compound & space group & case & method & calculated energy band gap [eV] & measured \\
\hline
MnRhBe$_2$ intermetallic & No. 225 & - & DFT (r2SCAN) & 0.00 & - \\
SrCd$_3$(CO$_3$)$_4$ & No. 155 & - & hybrid DFT (HSE06) & 5.06 & - \\
K$_2$NF$_7$ & No. 2 & - & hybrid DFT (HSE06) & 4.52 & - \\
Sr$_2$PbO$_2$S$_2$ & No. 12 & - & hybrid DFT (HSE06) & 2.18 & - \\
Cu$_2$In intermetallic & No. 15 & +2.4% biaxial strain in the (010) plane & hybrid DFT (HSE06) & 0.00 & - \\
Y$_2$GeMoO$_8$ & No. 82 & - & GW (G0W0@r²SCAN) & 4.61 & - \\
Rh2PdPt6 & C2/m & - & hybrid DFT (HSE06) & 0.00 & - \\
rubidium protactinium uranium nitride Rb$_3$Pa$_2$UN$_6$ & No. 12 & - & hybrid DFT (HSE06) & 2.77 & - \\
double perovskite barium nickel tungstate & - & - & hybrid DFT (HSE06) & 4.64 & band gap = 3.2 eV (powder, UV-visible diffuse reflectance) \\
Li2Se2O7 & Pnma & - & hybrid DFT (HSE06) & 5.29 & - \\
indium gallium aluminum nitride InGa$_4$AlN$_6$ & No. 25 & - & hybrid DFT (HSE06) & 2.59 & - \\
Ta$_2$O$_3$(SO$_3$)$_2$ & No. 14 & - & hybrid DFT (HSE06) & 3.97 & - \\
mercury gallium telluride HgGa$_2$Te$_2$ & No. 187 & - & DFT (r2SCAN) & 0.98 & - \\
manganese tin germanide Mn$_3$SnGe$_2$ & No. 191 & - & DFT (r2SCAN) & 0.00 & - \\
zinc-blende aluminum arsenide & - & - & revPBE+D3 & 1.47 & band gap = 2.16 eV \\
Rb$_2$PaAt$_6$ & No. 225 & - & hybrid DFT (HSE06) & 3.13 & - \\